First-principles data

Compound	Symmetry	System	experiment	Theory	Remark	Result
C15H21N2P	No. 2	-	-	r2SCAN+rVV10	-	mean Bader basin volume (C) 11.6 Å³; mean Bader basin volume (H) 6.4 Å³; mean Bader basin volume (P) 5.2 Å³; mean Bader basin volume (N) 16.1 Å³
MgHf5Pd6	Immm	-	-	r2SCAN	-	unscreened plasma energy of free electrons 3.72 eV; least unscreened plasma energy over polarisations 2.78 eV; lowest plasmon 12.35 eV; plasmonic quality −ε1/ε2 at 633 nm 0.51; sunlight absorbed by an opaque piece 40 %; daylight through a 10 nm film 47 %
BaTaSe3	No. 14	-	-	r2SCAN+rVV10	-	energy above hull 107 meV/atom; cohesive energy 5.16 eV/atom; density 6.71 g/cm³; formation energy with spin-orbit coupling -1.425 eV/atom
C12H12N2O16Yb2	No. 2	-	-	r2SCAN+rVV10	-	mean Bader charge (N) -1.29 e; mean Bader charge (H) 0.28 e; mean Bader charge (Yb) 2.29 e; mean Bader charge (C) 1.25 e; mean Bader charge (O) -1.27 e
L12 Ni3Sn	No. 221	+1.5% (001) biaxial strain	unstrained Ni3Sn (P63/mmc): band gap = 0 eV (metallic, no gap)	r2SCAN	-	calculated band gap 0.00 eV
In3Ga2AlAs6	No. 6	-	-	HSE06+SOC	-	calculated widest gap near the Fermi level 0.617 eV; calculated gap between filled and empty levels 0.617 eV
Sr3CaRh2Ag2N2	No. 69	-	-	r2SCAN+SOC	-	volume 21.4 Å³ per atom
Ag2HgSCl2	Cmc21	-	-	r2SCAN+rVV10	-	field gradient Vzz (Ag) 8.70 ×10²¹ V/m²; field gradient's asymmetry (Ag) 0.69; field gradient Vzz (S) -9.49 ×10²¹ V/m²; field gradient's asymmetry (S) 0.16; quadrupole coupling size (S) 15.9 MHz; highest NQR line (S) 8.00 MHz
RbNa3Pa4S12	Im-3	-	-	r2SCAN + spin-orbit coupling	-	valence spin splitting 0.00 meV; valence spin splitting coefficient α 0.00 eV Å; conduction spin splitting 0.00 meV; conduction spin splitting coefficient α 0.00 eV Å
P-3m1 PtSe2(0001) on Pmn21 Cu2HgSiS4(010)	-	-	-	r2SCAN+rVV10	this method failed a lab check: work of separation	work of separation 0.393 J/m²
MgPd2Al2	P-3m1	-	-	r2SCAN	-	quadrupole coupling size (Pd) 57.8 MHz; highest NQR line (Pd) 17.4 MHz; field gradient Vzz (Al) -3.03 ×10²¹ V/m²; field gradient's asymmetry (Al) 0.00; quadrupole coupling size (Al) 10.7 MHz; highest NQR line (Al) 3.22 MHz
substitutional Ni on the Pt site at the PtSi(001)/Si(001) interface	-	2D concentration of 0.84×10¹⁴ atoms per cm²	-	r2SCAN	another sort of site lies lower; an idealized interface; this method failed its lab check	energy relative to the main interface site (as an interstitial, in the interior of Si) 1.66 eV; energy relative to the main interface site (as an interstitial, in the interface) -0.16 eV; energy relative to the main interface site (in place of Pt, in the fourth atomic layer of PtSi) 0.00 eV; energy relative to the main interface site (in place of Pt, in the interior of PtSi) -0.01 eV
K3B6O10Br	R3m	Rb substituting for K, 1 in 6	-	HSE06	-	substitution energy 0.16 eV
Ta2W2Ru	No. 139	Mn at the Ru position (Mn_Ru), 1-in-5 replacement	-	r2SCAN	-	lattice constant a 3.175 Å; lattice constant c 15.98 Å; mean distance from the doped site to its 8 nearest neighbours 2.715 Å; change in volume per atom -0.664 %
Hf4Ga2BC	No. 160	(1+1) SL	-	r2SCAN+SOC	-	formation energy -0.64 eV per atom
CaLaInSn	F-43m	-	-	HSE06	-	calculated band gap 0.00 eV
ZrRuIrIn	F-43m	-	-	r2SCAN	-	colour CIELAB (L*) 74; colour CIELAB (a*) 9; colour CIELAB (b*) 0.00; colour CIELAB (C*) 9
La8O5N3	No. 166	-	-	r2SCAN	metallic, and in good metals electrons carry most of the heat	bulk over shear modulus 1.93; longitudinal sound speed 5.54 km/s; transverse sound speed 3.07 km/s; mean sound speed 3.42 km/s; Debye temperature 391 K; minimum lattice thermal conductivity 0.96 W/(m K)
spinel zinc indate	No. 227	conduction electrons	-	HSE06 + spin-orbit coupling	-	highest power factor over relaxation time (300 K) 2.0 ×10¹⁰ W/(m K² s); highest power factor over relaxation time (600 K) 5.6 ×10¹⁰ W/(m K² s); highest power factor over relaxation time (900 K) 10 ×10¹⁰ W/(m K² s)
chalcopyrite copper aluminum diselenide	No. 122	+0.75% [110] uniaxial strain	-	LC-ωPBE	-	lowest optical phonon at the zone centre (negative if imaginary) 67.72 cm⁻¹
LiAlTeSe	No. 9	-	-	HSE06	-	calculated least direct gap 3.30 eV; calculated band gap with spin-orbit coupling 3.15 eV; calculated least direct gap with spin-orbit coupling 3.15 eV
MgRh2IrO6	No. 146	temperature: 300 K	-	r2SCAN	-	lattice thermal conductivity (a) 23 W/(m K); lattice thermal conductivity (b) 23 W/(m K); lattice thermal conductivity (c) 20 W/(m K)
ZrTi2Ir2In3	No. 38	-	-	r2SCAN	-	permittivity at 633 nm (ε1) -2.1; permittivity at 633 nm (ε2) 26
MgVO3	No. 63	(010)-oriented surface, d_slab = 5.1 Å	-	r2SCAN+rVV10	-	largest spin moment on one atom 0.762 μB
Rb2NaDyCl6	Fm-3m	-	-	r2SCAN+rVV10	-	formation energy -2.48 eV per atom
Ti3NbRh2	No. 123	-	-	r2SCAN	-	absorption of a small sphere in water (400 to 700 nm) 12 μm²/μm³; absorption of a small sphere in water (700 to 1350 nm) 3.9 μm²/μm³
Ag7Au2In2	C2/m	-	-	r2SCAN	-	electrons per atom (filled shells, Ag 4d) 9.8; band centre from the Fermi level (filled shells, Ag 4d) -4.86 eV; electrons per atom (filled shells, Au 5d) 9.8; band centre from the Fermi level (filled shells, Au 5d) -4.48 eV; electrons per atom (filled shells, In 5s) 1.4; band centre from the Fermi level (filled shells, In 5s) -5.78 eV
FeAu3	No. 123	-	-	r2SCAN	-	absorption of a small sphere in water (400 to 700 nm) 23 μm²/μm³; absorption of a small sphere in water (700 to 1350 nm) 3.4 μm²/μm³
La3Cr2N6	No. 139	-	-	r2SCAN	has imaginary modes	most imaginary phonon frequency -370 cm-1; highest phonon frequency 639 cm-1
EuHo2S4	Pnma	-	-	r2SCAN	-	largest spin moment within a sphere without the 4f moments of Ho 6.84 μB; best other order less best altermagnet -0.4 meV per magnetic atom
Re3Fe2	No. 213	-	-	r2SCAN + spin-orbit coupling	-	orbital moments (spins along a, Fe) 0.147 μB
ScIrZn2	Pmmn	-	-	r2SCAN	-	states at the Fermi level 0.44 per eV per atom